Simulation summary

AlB2-type molybdenum diboride, at 20 GPa by GGA-PBEsol → atomic volume 8.2 Å^3/atom [lab value: MoB2 (P6/mmm) at ambient pressure: volume 8.36 Å³/atom (diffraction)]